β-Ag2MoO4, on the r2SCAN structure by HLE17 => computed Eg^dir 2.97 eV [experiment: optical gap 3.38 eV (the highest of five samples, the lowest being 3.30 eV, at an unstated temperature, by diffuse reflectance, on a powder)]
Cu2Al4S7 (C2) by HSE06 => computed Eg^dir 3.25 eV, mass per unit volume 2.96 g/cm³, E_compound − E_competing phases 5 meV per atom
Na2Li6PtO6 (R-3) by HSE06 => computed Eg^dir 3.80 eV, computed band gap with SOC 3.78 eV, computed Eg^dir (with SOC) 3.78 eV
Mg2As2O7·2H2O (P2_1/c) by r²SCAN => computed Eg^dir 4.59 eV
AlSi2S (P-3m1) by HSE06 => computed Eg^dir 1.95 eV
spinel MgSc2Te4 by HSE06 => computed Eg^dir 1.13 eV, computed band gap with SOC 0.81 eV, computed Eg^dir (with SOC) 0.81 eV
As2CaCrO7 (P2_1/c) by HSE06 => computed Eg^dir 2.73 eV
GaO6TaTi (P4_2nm) by r²SCAN => computed Eg^dir 2.32 eV, computed band gap with SOC 2.32 eV
Cs2GaLiP2 (Ibam) by r2SCAN+rVV10 => computed Eg^dir 1.62 eV
BN (F-43m) by HSE06 => computed Eg^dir 10.59 eV [experiment: BN (hexagonal layered, P63/mmc): smallest direct gap 6.36 eV (film, 300 K, photocurrent excitation spectroscopy)]
Rb3CaMn2F9 (P-3m1) by HSE06 => computed Eg^dir 5.51 eV
GaKSe3 (P1) by r2SCAN+rVV10 => computed Eg^dir 2.14 eV
IK5O2Pd (P4/mmm) by HSE06 => computed Eg^dir 1.71 eV, computed band gap with SOC 1.55 eV, computed Eg^dir (with SOC) 1.67 eV
B2BeCN4 (I-42m) by HSE06 => computed Eg^dir 5.58 eV
AsBa2NZn (P2_1/m) by HSE06 => computed Eg^dir 1.38 eV, computed band gap with SOC 1.31 eV
Ba3CaO9TiW (P6_3mc) by HSE06 => computed Eg^dir 4.42 eV, computed band gap with SOC 4.35 eV, computed Eg^dir (with SOC) 4.35 eV